| Crystal | Symmetry | Case | Functional | Remark | Highest-frequency Γ mode without LO–TO splitting [cm^-1] | experimental value |
|---|---|---|---|---|---|---|
| ordered PbS$_{0.2}$Se$_{0.2}$Te$_{0.6}$ | R3m | - | PET-MAD-S 1.6 (machine-learned potential) | without LO-TO splitting | 206 | - |
| Sr$_3$Co$_2$TaO$_9$ (strontium cobalt tantalum oxide) | C2 | - | r²SCAN+U | without LO-TO splitting | 848 | - |
| SnS2 | Pbcn | - | vdW-DF | without LO-TO splitting | 292 | SnS2 (P-3m1): highest zone-centre phonon = 339 cm⁻¹ (single crystal, room-temperature far-infrared reflectivity) |
| grumiplucite (Bi$_2$HgS$_4$) | - | - | r²SCAN+rVV10 | without LO-TO splitting | 349 | - |
| K2Sm2IrO7 | R-3c | - | DFT (r2SCAN) | without LO-TO splitting | 708 | - |
| tetragonal dimagnesium titanate | - | - | DFT (r2SCAN) | without LO-TO splitting | 729 | Mg2TiO4 (alloy, Fd-3m): highest zone-centre phonon = 728 cm⁻¹ (Raman spectroscopy) |
| SrAl$_2$Ge$_2$ (strontium aluminum germanide) | P$\bar{3}$m1 | - | DFT (r2SCAN) | without LO-TO splitting | 309 | - |
| SrZn$_2$GaSi (strontium zinc gallium silicide) | I4mm | uniaxial strain ∥ [100]: +1.6% | DFT-PBEsol | without LO-TO splitting | 318 | - |